Computed values

Task: estimate the DFT (r2SCAN) result for Ba2Pt3AgIn4 [P-4m2].
Answer: energy above hull 19 meV/atom, cohesive energy 4.05 eV/atom, states at Fermi level 0.53 per eV per atom, unenhanced Sommerfeld coefficient 12.5 mJ/(mol K²), density 9.47 g/cm³ and formation energy with spin-orbit coupling -0.674 eV/atom

Q: What does PBEsol+DMFT give for a slab model of the (110) surface of MgCo3Al2 (≈8 Å thick, Al → In substitution at the outermost Al sites)?
A: The electronic heat capacity coefficient γ is 34.200 mJ/(mol K²).

Task: estimate the PBEsol+DMFT result for LiRhTe2 [P-3m1].
Answer: electronic heat capacity coefficient γ 2.588 mJ/(mol K²)

Q: What does DFT (r2SCAN) give for Sc3PtGa2Al3 [P-62m]?
A: The energy above hull is 0.0 meV/atom, the cohesive energy is 4.73 eV/atom, the states at Fermi level is 0.24 per eV per atom, the unenhanced Sommerfeld coefficient is 5.22 mJ/(mol K²), the density is 5.76 g/cm³ and the formation energy with spin-orbit coupling is -0.924 eV/atom.

Q: What does PBEsol+DMFT give for Nb4ZrC4 [I4/m] (cell parameters taken from Hf4ZrC4)?
A: The electronic heat capacity coefficient γ is 10.638 mJ/(mol K²).

Task: estimate the DFT (r2SCAN) result for PbAg2S2 [P-3m1].
Answer: entropy at 298.15 K 233.30 J/(mol K)

Q: What does DFT (r2SCAN) give for LaAgO3 [Pbcm]?
A: The isochoric heat capacity (50 K) is 20.0 J/(mol K), the isochoric heat capacity (100 K) is 48.5 J/(mol K), the isochoric heat capacity (200 K) is 84.5 J/(mol K), the isochoric heat capacity (298 K) is 101.5 J/(mol K), the isochoric heat capacity (600 K) is 118.0 J/(mol K) and the isochoric heat capacity (1000 K) is 122.0 J/(mol K).

Q: What does PBEsol+DMFT give for Co8N [Fm-3m]?
A: The electronic heat capacity coefficient γ is 151.38 mJ/(mol K²).

Q: What does DFT (r2SCAN) give for Sr2Au4Ga3Bi [P-4m2]?
A: The energy above hull is 46 meV/atom, the cohesive energy is 3.39 eV/atom, the states at Fermi level is 0.44 per eV per atom, the unenhanced Sommerfeld coefficient is 10.5 mJ/(mol K²), the density is 9.94 g/cm³ and the formation energy with spin-orbit coupling is -0.580 eV/atom.

Task: estimate the DFT (r2SCAN) result for Ga8Al [P-1].
Answer: energy above hull 96 meV/atom, cohesive energy 2.83 eV/atom, states at Fermi level 0.34 per eV per atom, unenhanced Sommerfeld coefficient 7.11 mJ/(mol K²) and density 5.96 g/cm³

Q: What does DFT (r2SCAN) give for Ca2Au15Sb2 [R-3m]?
A: The energy above hull is 40 meV/atom, the cohesive energy is 3.45 eV/atom, the states at Fermi level is 0.29 per eV per atom, the unenhanced Sommerfeld coefficient is 12.9 mJ/(mol K²), the density is 14.09 g/cm³ and the formation energy with spin-orbit coupling is -0.259 eV/atom.

Task: estimate the DFT-LDA result for SrO [P63/mmc] (started as wurtzite).
Answer: entropy at 298.15 K 52.32 J/(mol K)
In the lab, SrO (Fm-3m) shows a standard entropy of 54.4 J/(mol K) (298.15 K, evaluated compilation).

Task: estimate the r²SCAN+U result for quadruple perovskite CaCu3Fe4O12 [Im-3].
Answer: energy above hull 44 meV/atom, states at Fermi level 0.20 per eV per atom, unenhanced Sommerfeld coefficient 9.6 mJ/(mol K²) and density 5.42 g/cm³

Task: estimate the PBEsol+DMFT result for Co6N [P-31m].
Answer: electronic heat capacity coefficient γ 104.58 mJ/(mol K²)

Q: What does DFT (r2SCAN) give for FePd4In [C2/m]?
A: The energy above hull is 75 meV/atom, the cohesive energy is 4.21 eV/atom, the states at Fermi level is 0.53 per eV per atom, the unenhanced Sommerfeld coefficient is 7.56 mJ/(mol K²) and the density is 10.76 g/cm³.

Q: What does DFT (r2SCAN) give for Hf2Au2Zn15 [R-3m]?
A: The energy above hull is 22 meV/atom, the cohesive energy is 2.37 eV/atom, the states at Fermi level is 0.23 per eV per atom, the unenhanced Sommerfeld coefficient is 10.5 mJ/(mol K²), the density is 10.12 g/cm³ and the formation energy with spin-orbit coupling is -0.176 eV/atom.

Q: What does r²SCAN+rVV10 give for Sr2ZnAs2 [P-6m2]?
A: The energy above hull is 160 meV/atom, the cohesive energy is 3.34 eV/atom, the states at Fermi level is 0.11 per eV per atom, the unenhanced Sommerfeld coefficient is 1.30 mJ/(mol K²) and the density is 4.77 g/cm³.

Q: What does PBEsol+DMFT give for Ni2PtAl3 [P3m1] (+1% biaxial strain parallel to (10-10), zero out-of-plane strain)?
A: The electronic heat capacity coefficient γ is 8.238 mJ/(mol K²).

Q: What does PBEsol+SOC give for B1 HfN?
A: The superconducting gap is 1.1 meV, the gap spread is 42 %, the London penetration depth is 28 nm, the coherence length is 120 nm, the Sommerfeld coefficient with phonon enhancement is 2.4 mJ/(K² mol of formula units) and the states of both spins at Fermi level is 0.30 per eV per atom.
In the lab, it shows a Sommerfeld coefficient of 2.72 mJ/(mol K²) (B1, low-temperature specific heat).

Task: estimate the DFT (r2SCAN) result for LaRhIn [P-62m].
Answer: volume at 300 K 23.56 Å³/atom, density at 300 K 8.38 g/cm³, static bulk modulus 90 GPa, bulk modulus at 0 K 89 GPa, bulk modulus at 300 K 85 GPa and heat capacity at constant pressure at 300 K 77.1 J/(mol K)

Task: estimate the DFT (r2SCAN) result for Mg6IrBi2 [P-62m].
Answer: energy above hull 44 meV/atom, cohesive energy 2.73 eV/atom, states at Fermi level 0.49 per eV per atom, unenhanced Sommerfeld coefficient 10.35 mJ/(mol K²), density 6.11 g/cm³ and formation energy with spin-orbit coupling -0.282 eV/atom

Q: What does PBEsol+DMFT at 600 K with a fixed double counting give for Ta4Mn7Si [P-3m1] (double counting: fixed, bands: pbesol, kelvin: 600)?
A: The magnetic ions' share of the states at the poorer edge of the gap by DMFT, taken as 0 if there is no gap or a wide band sets it is 0.00 % and the electronic heat capacity coefficient by DMFT is 64 mJ/(mol K²).

Task: estimate the DFT (r2SCAN) result for La3ScS6 [Pnnm].
Answer: isochoric heat capacity (50 K) 60 J/(mol K), isochoric heat capacity (100 K) 145 J/(mol K), isochoric heat capacity (200 K) 213 J/(mol K), isochoric heat capacity (298 K) 232 J/(mol K), isochoric heat capacity (600 K) 245 J/(mol K) and isochoric heat capacity (1000 K) 248 J/(mol K)

Q: What does DFT (r2SCAN) give for Sr2Mg2Zn3 [C2/m]?
A: The energy above hull is 86 meV/atom, the cohesive energy is 1.74 eV/atom, the states at Fermi level is 0.44 per eV per atom, the unenhanced Sommerfeld coefficient is 7.28 mJ/(mol K²) and the density is 3.94 g/cm³.